Calculated properties

r²SCAN+U run on cubic Sr2CrZrO6 (Fm-3m) finished: theoretical density = 5.48 g cm⁻³, ΔE vs. competing phases = 24 meV/atom
DFT-r2SCAN run on rhombohedral In3O3(BO3) (R3) finished: ΔE_f = -1.8 eV atom⁻¹
r²SCAN+D4 run on La3In4Cl (I4/mcm) (remark: doubtful: it includes the strain energy of another functional's geometry) finished: ΔE_f = -1.1 eV atom⁻¹
DFT-HSE06 run on HfSi31 (I-43m) finished: net magnetization = 0.0 μB/atom
DFT-r2SCAN run on trigonal AlSiCN (P3m1) finished: calculated bandgap = 3.6 eV
r²SCAN+U run on ReO3-type MoO3 (Pm-3m) finished: theoretical density = 4.39 g cm⁻³, ΔE vs. competing phases = 112 meV/atom [experiment: MoO3 (molybdite, Pnma): density = 4.72 g/cm³]
r²SCAN linear response, Monte Carlo run on BaMn2ThO6 (P4/mmm), transition: Curie finished: T_C (linear response) = 574 K
r²SCAN+rVV10 run on rhombohedral AuCrSeS (R3m) finished: effective mass of electrons = 0.64 mₑ
PBE+D3(BJ) run on BiSb3Te6 (Cm), sheet, 2 layers finished: cleaving energy = 0.6 J/m^2
DFT-r2SCAN run on HgF2 (Fm-3m), at 6 GPa (remark: doubtful) finished: calculated bandgap = 1.4 eV
DFT-r2SCAN run on monoclinic RbSbS2 (C2/c) finished: ΔE_f = -0.9 eV atom⁻¹
r²SCAN+rVV10 run on trigonal InGe2SbTe5 (P3m1) finished: theoretical density = 6.33 g cm⁻³, ΔE vs. competing phases = 46 meV/atom, atomization energy per atom = 3.04 eV atom⁻¹, DOS at the Fermi level = 0.33 per eV per atom [experiment: InGe2SbTe5 (trigonal, P-3m1): density = 6.4356 g/cm³ (X-ray density from lattice parameters)]
GW (G₀W₀@PBEsol) run on wurtzite AlN (P63mc), -1.5% uniaxial strain along [11-20] finished: calculated direct gap E_g,dir = 5.877 eV [experiment: unstrained AlN (wurtzite, P63mc): band gap = 6.2 eV (298 K)]
r²SCAN+U+rVV10 run on monoclinic FeMoO4Br (Cm) finished: volume = 17 Å³ per atom
DFT-HSE06 run on orthorhombic Sn3OS2 (Cmcm) finished: calculated bandgap = 0.9 eV
DFT-PBEsol run on cubic IrRh3 (Pm-3m) finished: DOS near E_F (about ±0.4 eV) = 1.247 states/eV per atom, G_H = 192.4 GPa, modulus of elasticity (Hill average) = 481.2 GPa, highest zone-center phonon frequency of the computed cell = 233.5 1/cm, ΔE_mix vs. Fm-3m Ir and Fm-3m Rh = -13.40 meV/atom, Hill-averaged Poisson ratio = 0.251
DFT-PBE run on tetragonal CeCo2Ge2 (I4/mmm) finished: highest magnetic moment on any atom = 0.57 μB, magnetic polarization J = 0.06 T, absolute spin polarisation at the Fermi level = 2 %
r²SCAN+D3(BJ) run on fcc Ca, 3 GPa (remark: doubtful: the average over energy may be far from the value at the Fermi level itself, and can even change the other way) finished: DOS near E_F (about ±0.2 eV) = 1.144 states/eV per atom
revPBE run on trigonal MgZnSSe (P3m1) finished: effective mass of electrons = 0.18 mₑ
DFT-r2SCAN run on Mg3ZrN2 (P-3m1) finished: net magnetization = 0.0 μB/atom
DFT-PBE run on LaRu3SiSb (P-6m2) finished: DOS near E_F (about ±0.2 eV) = 0.858 states/eV per atom
DFT-PBEsol run on cubic PtBiSe (P213) finished: DOS near E_F (about ±0.4 eV) = 0.432 states/eV per atom, G_H = 36.05 GPa, modulus of elasticity (Hill average) = 97.30 GPa, elastic stiffness coefficient c11 = 165.8 GPa, elastic stiffness coefficient c12 = 78.91 GPa, elastic stiffness coefficient c44 = 31.81 GPa
PET-MAD-S 1.6 (machine-learned potential) run on tetragonal Ti2HfC3 (I4/mmm) (remark: without LO-TO splitting) finished: top zone-centre optical mode = 661 1/cm
PBE0@PBE run on fluorite-type SrCl2, 1.5 GPa finished: calculated direct gap E_g,dir = 7.595 eV [experiment: SrCl2 (Fm-3m) at ambient pressure: band gap = 7.5 eV (Cl K and L2)]